Compound, Space group, Case, Method, Remark, Result, expt.
Pd2SnGe, Pmn21, -, HSE06, -, calculated band gap 0.0 eV, -
beta-barium orthotitanate, -, point defect Al(Ti), r²SCAN with HSE06 band edges, further charges may be stable, acceptor ionization energy (0/-) 1.29 eV; (0/-) thermodynamic transition level below the conduction band edge 4.44 eV, -
orthorhombic AsNiY₂, "Amm2, orthorhombic", -, r²SCAN, -, d_NN(Ni–As) 2.61 angstrom; d_NN(Y–Ni) 2.90 angstrom; d_NN(Y–As) 2.93 angstrom, -
NaCl-type gallium telluride, -, uniaxial strain ε = -2% along [111], r²SCAN, without LO-TO splitting, ω_max(Γ) 81 cm-1, "unstrained GaTe (monoclinic layered, C2/m): highest zone-centre phonon = 280 cm⁻¹ (300 K, Raman spectroscopy)"